When montebrasite (LiAl(PO$_4$)(OH)) is calculated with r2SCAN (remark: of the electrons alone, at long wavelengths), the refractive index is 1.62 and the birefringence is 0.0287. Experimentally, it has a refractive index of 1.636 (montebrasite, at 589 nm, greatest principal value).

We ran HSE06 on triclinic V$_4$O$_5$F$_7$ in P1, #1 and found that its theoretical least direct gap is 2.87 eV.

We ran PET-OMAD-S (machine-learned potential) on monoclinic Sr$_4$RhAg in C2/c, #15 and found that its volume is 33.8 Å³/atom.

We ran HSE06 on rhombohedral Cd$_4$ZnS$_5$ in R3m, #160 and found that its theoretical band gap is 2.21 eV.

When orthorhombic CaCo$_3$Si$_2$ in Imma, #74 is calculated with r2SCAN, the density is 5.57 g/cm³, the energy above competing phases is 52 meV/atom, the cohesive energy is 4.67 eV/atom and the states at Fermi level is 0.42 per eV per atom.

When orthorhombic TeSe in Fddd, #70 is calculated with r2SCAN+rVV10, the energy above hull is 185 meV/atom, the cohesive energy is 2.43 eV/atom, the density is 4.17 g/cm³ and the formation energy with spin-orbit coupling is 0.166 eV/atom.

We ran r2SCAN on tetragonal SrCaAlTaO$_6$ in I$\bar{4}$, #82 and found that its net moment is 0.00 μB/atom.

When Na2HfCl2Br4 in C2/m (on the lattice of In2HfCl2Br4) is calculated with r2SCAN, the theoretical band gap is 3.61 eV.

When tetragonal IrGa$_4$Al in I4/mcm, #140 (-3.6% (001) biaxial strain) is calculated with PBEsol, the density of states within about 0.4 eV of the Fermi level is 0.364 states/eV per atom, the energy relative to the unstrained cell is 23.68 meV/atom and the mean in-plane stress, positive in tension is -7.066 GPa.

We ran r2SCAN on rhombohedral Ta$_3$Co$_5$ in R$\bar{3}$m, #166 and found that its volume is 13.2 Å³/atom.

When tetragonal ZrNiCuSi$_2$ in I$\bar{4}$m2, #119 is calculated with r2SCAN, the bulk modulus is 171 GPa.

When tetragonal GeS (germanium(II) sulfide) in P4/nmm, #129 is calculated with HSE06, the electronic permittivity is 18.9, the refractive index is 4.34, the birefringence is 1.565, the reflectance below the gap is 0.391 and the electronic polarisability is 8.45 Å³ per formula unit. Measurements on GeS (Pnma) find an electronic permittivity of 14.8 (along c) and a refractive index of 3.267 (at 589 nm).

When trigonal CsAu$_3$Se$_2$ in P$\bar{3}$m1, #164 is calculated with r2SCAN+rVV10, the mean on site force constant (Cs) is 23 N/m, the mean on site force constant (Au) is 103 N/m and the mean on site force constant (Se) is 148 N/m.

When monoclinic Na$_4$MgGe$_2$Se$_6$ in C2, #5 is calculated with r2SCAN, the electron Frohlich coupling is 2.16, the electron polaron binding is 59 meV, the electron polaron mass is 1.2 m_e, the hole Frohlich coupling is 2.87, the hole polaron binding is 79 meV and the hole polaron mass is 2.7 m_e.

When tetragonal Ti$_3$ReNi$_2$ in P4/mmm, #123 (under uniaxial strain of -3% in the [100] direction) is calculated with HSE06, the volume is 13.7 Å³/atom.

We ran r2SCAN on Nb12GaSn3 in Pmmm and found that its states at Fermi level with spin-orbit coupling is 1.47 per eV per atom.